Simulation summary

According to r2SCAN+U, trigonal Ba3MnNb2O9 in P-3m1, No. 164 (evaluated at temperature T = 300 K) has an intragrain lattice thermal conductivity along a for a grain size of 100 nm of 3.1 W/mK, an intragrain lattice thermal conductivity along b for a grain size of 100 nm of 3.1 W/mK and a κL along c in a single 100 nm grain of 2.5 W/mK. At the r2SCAN with HSE06 band edges level, N on O's site in Zn2WO4 in C2/c (site 8f at 0.15 0.29 0.68, in the growth that favours it most) shows a formation energy in the 0 charge state with the Fermi level at the valence band maximum of 1.28 eV and a formation energy in the -1 charge state with the Fermi level at the valence band maximum of 1.30 eV. At the r2SCAN+rVV10 level, orthorhombic OsCl2F2 in Cmmm, No. 65 shows an avg. Bader vol. (Os) of 13.2 Å^3, an avg. Bader vol. (Cl) of 22.7 Å^3 and an avg. Bader vol. (F) of 14.3 Å^3. At the r2SCAN+rVV10 with HSE06 band edges level, P-3m1 CaCd2P2(0001) on P-3m1 MgO2H2(0001) shows a valence band lineup (CaCd2P2 measured from MgO2H2) of 3.42 eV and a conduction band lineup (CaCd2P2 measured from MgO2H2) of -1.51 eV. At the r2SCAN+U level, tetragonal LaSmCr2O8 in I-4m2, No. 119 (remark: 4f levels left out) shows an energy above the ground-state hull of 10 meV atom⁻¹, a crystal density of 5.01 g cm⁻³ and a net non-4f magnetic moment of 0.00 μB per formula unit. At the DD-r2SCANH with spin-orbit coupling level, monoclinic MgZrS3 in C2/m, No. 12 shows a computed band-gap energy of 2.29 eV. At the r²SCAN level, orthorhombic SrNiZn2Ga in Imm2, No. 44 shows a density of electronic states at εF of 0.44 per eV per atom. According to r2SCAN+rVV10, monoclinic La6AsS5 in C2/m, No. 12 has a ρ × λ (worst axis) of 15.7 ×10⁻¹⁶ Ω m². According to r²SCAN, hexagonal Sc2Ga in P63/mmc, No. 194 has a reflectance at 450 nm of 40 %, a reflectance at 550 nm of 46 %, a reflectance at 633 nm of 50 % and a reflectance at 650 nm of 51 %. According to SG4, TiMoN in P4/nmm (on the lattice of HfMoN) (remark: without LO-TO splitting) has a highest optical phonon frequency at Γ of 556 cm⁻¹. According to HSE06, CaSeO4 in I-4 has a crystal density of 1.906 g cm⁻³, an average nearest-neighbor distance of 1.730 angstrom, a unit-cell parameter a of 6.071 angstrom, a c of 8.653 angstrom and a ⟨dNN⟩ (Ca site, 4-fold coordination) of 2.217 angstrom. When CaSeO4 (tetragonal, I41/a) is measured, the density is 3.93 g/cm³. At the r²SCAN level, tetragonal Ce4YN5 in I4/mmm, No. 139 shows a first-neighbor distance r(Y–N) of 2.44 angstrom and a first-neighbor distance r(Ce–N) of 2.47 angstrom. According to BEEF-vdW, trigonal NaGaSe2 in P-3m1, No. 164 has a minimum optical phonon frequency ω_min at the Γ point (imaginary modes negative) of 81.19 cm⁻¹. At the r²SCAN level, orthorhombic BiNbO4 in Cmc21, No. 36 (+2% (001) biaxial strain, out-of-plane dimension fixed) shows an average nearest-neighbor distance of 2.018 angstrom and a longest Bi bond length in the first coordination shell of 2.833 angstrom. According to r2SCAN+U, orthorhombic Mn2FeO5 in Cmcm, No. 63 has a formation energy of -1.80 eV/atom. At the r²SCAN level, triclinic MgSb2O2(PO4)2 in P1, No. 1 shows a CBM effective mass of 0.68 m₀. According to r²SCAN, the (001) facet of orthorhombic SmPdGa in Pnma, No. 62 (top layer Sm, then Pd) has a work function of 3.05 eV. At the r²SCAN level, tetragonal Ra3SrCa2Mo2O12 in P-4m2, No. 115 shows a principal component of the electric field gradient at the strontium site of -0.46 ×10²¹ V/m², a quadrupole asymmetry parameter for strontium of 0.00, a magnitude of e²qQ/h at the Sr site of 3.42 MHz, a highest NQR transition frequency for Sr of 0.569 MHz, a principal component of the electric field gradient at the calcium site of 0.29 ×10²¹ V/m² and a quadrupole asymmetry parameter for calcium of 0.73. At the PET-OMAD-S (machine-learned potential) level, tetragonal WZnAl2 in I4/mmm, No. 139 shows a GH of 90.40 GPa, a VRH Young's modulus of 224.8 GPa, an elastic stiffness constant C11 of 236.7 GPa, an elastic stiffness constant C12 of 154.9 GPa, an elastic stiffness constant C13 of 59.40 GPa and an elastic stiffness constant C33 of 293.9 GPa. According to r2SCAN+rVV10, trigonal PtSeS in P3m1, No. 156 has a phonon contribution to the Helmholtz free energy (T = 50 K) of 38 meV atom⁻¹, a phonon contribution to the Helmholtz free energy (T = 100 K) of 35 meV atom⁻¹, a phonon contribution to the Helmholtz free energy (T = 200 K) of 20 meV atom⁻¹, a phonon contribution to the Helmholtz free energy (T = 298 K) of -5 meV atom⁻¹, a phonon contribution to the Helmholtz free energy (T = 600 K) of -124 meV atom⁻¹ and a phonon contribution to the Helmholtz free energy (T = 1000 K) of -341 meV atom⁻¹. According to PBEsol, a Co-on-Ru substitution in tetragonal SrRu2SiP in I4mm, No. 107 (1 out of 10) has a substitutional energy of 0.25 eV. According to r²SCAN, Li3GaSiO5 in Pna21 has an ε_inf of 2.77, an ε_ionic of 3.47, a refr. index of 1.66, a birefringence of 0.029, a below-bandgap Fresnel reflectance of 0.062 and an optical polarizability of 8.96 Å³ per formula unit. At the r²SCAN level, monoclinic Zn3TeO6 in C2/c, No. 15 shows a Zn 3d PDOS per atom integrated over occupied states of 9.9, an occupied Zn 3d band center relative to the valence band maximum of -4.32 eV, a Te 5s PDOS per atom integrated over occupied states of 0.7, an occupied Te 5s band center relative to the valence band maximum of -9.94 eV, a Te 5p PDOS per atom integrated over occupied states of 1.2 and an occupied Te 5p band center relative to the valence band maximum of -5.77 eV. At the PBEsol level, monoclinic Ca4Si2Se7S in Pm, No. 6 (-0.8% (100) biaxial strain) shows a minimum optical phonon frequency ω_min at the Γ point (imaginary modes negative) of 46.42 cm⁻¹, a one-third of the trace of the high-frequency dielectric tensor of 6.358 and a directionally averaged long-wavelength refractive index of 2.522. At the r2SCAN+U level, monoclinic AgFeF5 in C2/c, No. 15 shows an energy above the ground-state hull of 19 meV atom⁻¹ and a crystal density of 4.33 g cm⁻³. At the PET-OMAD-S (machine-learned potential) level, orthorhombic PtGe2 in Pnnm, No. 58 (+1% (001) biaxial strain) shows a volume per atom of 17.5 A^3/atom. As measured, unstrained PtGe2 (Pnnm) has a volume of 17.39 Å³/atom (diffraction). At the r2SCAN+rVV10 level, triclinic C22H26F4I2N4O2 in P-1, No. 2 shows a second-order elastic constant C45 of -5.7 GPa, a second-order elastic constant C46 of 2.2 GPa and a second-order elastic constant C56 of -2.1 GPa. At the r2SCAN+rVV10 level, trigonal Mg2Ga2Se3S2 in P-3m1, No. 164 shows a 298 K rms displacement ⟨u_c²⟩^(1/2) of magnesium atoms of 0.113 angstrom, a √⟨u_⊥c²⟩ of Mg at 298 K of 0.109 angstrom, a 298 K rms displacement ⟨u_c²⟩^(1/2) of gallium atoms of 0.105 angstrom, a √⟨u_⊥c²⟩ of Ga at 298 K of 0.100 angstrom, a 298 K rms displacement ⟨u_c²⟩^(1/2) of selenium atoms of 0.101 angstrom and a √⟨u_⊥c²⟩ of Se at 298 K of 0.096 angstrom. According to RPA+ on HSE06's orbitals, diffusion of interstitial Si in ordered crystalline InGaZnO4 (q = +4) (remark: In r2SCAN a form with the displaced host atom further from the guest, or the host further rearranged, lies up to 0.4 eV below the lowest compact form; this method missed its lab check) has a migration energy along the [0 1 0] direction of 1.92 eV. According to HSE06, CsEuMgTe3 in Cmcm has a computed band-gap energy of 0.00 eV. At the r²SCAN level, orthorhombic Li6H4O in Cmcm, No. 63 shows a volume per atom of 8.2 A^3/atom. At the r²SCAN level, trigonal Li3PO4 in P-3m1, No. 164 shows a CBM effective mass of 0.66 m₀.